{"compound": "WRh2Co", "system": "(100) film, about 8 Å thick ({0001} on the underlying hexagonal axes), with Ir for the outermost Co", "method": "PBEsol+DMFT", "electronic specific heat coefficient [mJ/(mol K²)]": 14.616}
{"compound": "CoPtAl2", "space_group": "P21, No. 4", "method": "PBEsol+DMFT", "electronic specific heat coefficient [mJ/(mol K²)]": 12.176}
{"compound": "CrMoP8", "space_group": "C2, No. 5", "method": "PBEsol+DMFT", "electronic specific heat coefficient [mJ/(mol K²)]": 3.94}
{"compound": "Nb2VS3", "space_group": "R32, No. 155", "method": "PBEsol+DMFT", "electronic specific heat coefficient [mJ/(mol K²)]": 17.586}
{"compound": "AlB2-type NbB2", "method": "PBEsol+DMFT", "electronic specific heat coefficient [mJ/(mol K²)]": 2.565, "lab value": "Sommerfeld coefficient = 2.22 mJ/(mol K²) (roughly, below 10 K, by relaxation calorimetry, on a polycrystal)"}
{"compound": "HfTaNbMo3", "space_group": "Cmm2", "system": "on the lattice of TiTaNbMo3", "method": "PBEsol+DMFT", "electronic specific heat coefficient [mJ/(mol K²)]": 13.920}
{"compound": "MoP", "space_group": "P-6m2, No. 187", "method": "PBEsol+DMFT", "electronic specific heat coefficient [mJ/(mol K²)]": 2.008, "lab value": "Sommerfeld coefficient = 2.38 mJ/(mol K²) (from the heat capacity, on a single crystal)"}
{"compound": "BaVS3", "system": "(110) film, about 11 Å thick, with O for the outermost S", "method": "PBEsol+DMFT", "electronic specific heat coefficient [mJ/(mol K²)]": 24.090}
{"compound": "TiTa2NiAl8", "space_group": "Pmm2, No. 25", "method": "PBEsol+DMFT", "electronic specific heat coefficient [mJ/(mol K²)]": 12.71}
{"compound": "TiCoPtZn", "space_group": "F-43m, No. 216", "method": "PBEsol+DMFT", "remark": "not the ground state", "electronic specific heat coefficient [mJ/(mol K²)]": 22.856}
{"compound": "D019 Co3Mo", "method": "PBEsol+DMFT", "electronic specific heat coefficient [mJ/(mol K²)]": 16.508}
{"compound": "PtCo2PdNi4", "space_group": "P-4m2, No. 115", "method": "PBEsol+DMFT", "electronic specific heat coefficient [mJ/(mol K²)]": 178.64}
{"compound": "CaRhSb2", "space_group": "R3m, No. 160", "method": "PBEsol+DMFT", "electronic specific heat coefficient [mJ/(mol K²)]": 3.796}
{"compound": "Ba2NiSbO6", "space_group": "Fm-3m, No. 225", "method": "PBEsol+DMFT", "electronic specific heat coefficient [mJ/(mol K²)]": 11.31}
{"compound": "Co4PtFe4", "space_group": "I4/mmm, No. 139", "method": "PBEsol+DMFT", "electronic specific heat coefficient [mJ/(mol K²)]": 120.33}
{"compound": "KBaRu2O6", "space_group": "Pmmm", "method": "PBEsol+DMFT", "electronic specific heat coefficient [mJ/(mol K²)]": 58.83}
{"compound": "Sc2CoAs", "space_group": "Amm2, No. 38", "system": "-2.4% biaxial strain in the (010) plane", "method": "PBEsol+DMFT", "electronic specific heat coefficient [mJ/(mol K²)]": 11.360}
{"compound": "V3Fe4", "space_group": "I4/mmm, No. 139", "method": "PBEsol+DMFT", "electronic specific heat coefficient [mJ/(mol K²)]": 102.90}
{"compound": "HfTiN", "space_group": "C2/m, No. 12", "system": "(001) face, 4.8 Å film", "method": "PBEsol+DMFT", "electronic specific heat coefficient [mJ/(mol K²)]": 3.336}
{"compound": "MoAlN2", "space_group": "P3m1", "method": "PBEsol+DMFT", "electronic specific heat coefficient [mJ/(mol K²)]": 9.636}
{"compound": "Sr8RuIr3", "space_group": "Pm-3m, No. 221", "method": "PBEsol+DMFT", "electronic specific heat coefficient [mJ/(mol K²)]": 28.08}
{"compound": "TiPS", "space_group": "Immm, No. 71", "method": "PBEsol+DMFT", "electronic specific heat coefficient [mJ/(mol K²)]": 0.927}
{"compound": "Ni8Te", "space_group": "I4/mmm, No. 139", "system": "(001) face, 3.6 Å film", "method": "PBEsol+DMFT", "electronic specific heat coefficient [mJ/(mol K²)]": 320.94}
{"compound": "NiAu4", "space_group": "I4/m, No. 87", "system": "(110) face, 4.5 Å film", "method": "PBEsol+DMFT", "electronic specific heat coefficient [mJ/(mol K²)]": 16.975}
{"compound": "VHf3S4Te4", "space_group": "P3m1, No. 156", "method": "PBEsol+DMFT", "electronic specific heat coefficient [mJ/(mol K²)]": 19.76}
{"compound": "AgCu2GaS4", "space_group": "Pmn21, No. 31", "system": "-3% uniaxial strain along [001]", "method": "PBEsol+DMFT", "electronic specific heat coefficient [mJ/(mol K²)]": 16.880}
{"compound": "Sc4Ni3In", "space_group": "R-3m, No. 166", "system": "on the lattice of Sc4Pd3In", "method": "PBEsol+DMFT", "electronic specific heat coefficient [mJ/(mol K²)]": 14.128}
{"compound": "Ti2PtAl3", "space_group": "P63/mmc, No. 194", "method": "PBEsol+DMFT", "electronic specific heat coefficient [mJ/(mol K²)]": 20.496}
{"compound": "NbMoO5", "space_group": "Pmma, No. 51", "method": "PBEsol+DMFT", "electronic specific heat coefficient [mJ/(mol K²)]": 6.356}
{"compound": "Pt5Ni7", "space_group": "P2, No. 3", "method": "PBEsol+DMFT", "electronic specific heat coefficient [mJ/(mol K²)]": 116.09}
{"compound": "CoSbS", "space_group": "P21/c, No. 14", "method": "PBEsol+DMFT", "electronic specific heat coefficient [mJ/(mol K²)]": 0.882}
{"compound": "Ni2CuAgSn2", "space_group": "Amm2", "method": "PBEsol+DMFT", "electronic specific heat coefficient [mJ/(mol K²)]": 7.638}